First-principles data

Calculations on the (10-10) face of trigonal ordered CdTe0.2Se0.8 (#156) with r²SCAN+rVV10 yield a surface energy of 0.39 J/m².
Calculations on orthorhombic LaYO3 (100) deposited on face-centered cubic Ag (110) with r²SCAN+rVV10 (remark: this method missed its lab check) yield an electronic permittivity of the film along the normal of 4.32.
With r²SCAN+rVV10, we obtain for As4S4 (C2/c) a volume of 25.1 Å³ per atom. Experimentally, it has a volume of 25.21 Å³/atom (diffraction).
Calculations on triclinic Cu2Mn3Ti(PO4)6 (#1) with r²SCAN+U yield a net moment of 0.25 μB per atom.